As measured, In2Ba2O5 (Ima2) has an optical gap of 2.94 eV (at an unstated temperature, by diffuse reflectance spectroscopy, on a polycrystal). HSE gives In2Ba2O5 (space group I-42m) a computed energy gap of 3.01 eV.
r²SCAN+D3(BJ) predicts that KSc2NbO6 (space group R3) (on the lattice of KLu2NbO6) has a computed energy gap of 3.87 eV.
HSE gives Zr2CaBaO6 (space group P4/mmm) a computed energy gap of 4.78 eV.
In the lab, Bi2Se3 (tetradymite, R-3m) shows a band gap of 0.27 eV (298 K). HSE06+D3 predicts that Bi2Se3 (space group Pnma) has a computed energy gap of 1.42 eV.